DFT results

formula	symmetry	functional	calculated band gap [eV]	observed
SbO₂	#33	HSE06	3.29	band gap = 3.26 eV (powder, UV-vis absorption at room temperature)